{"compound": "yttrium aluminum garnet (Y₃Al₅O₁₂)", "method": "r2SCAN", "ΔH_f [eV/atom]": -3.58, "expt.": "formation enthalpy -7177 kJ/mol (298 K, calorimetry)"}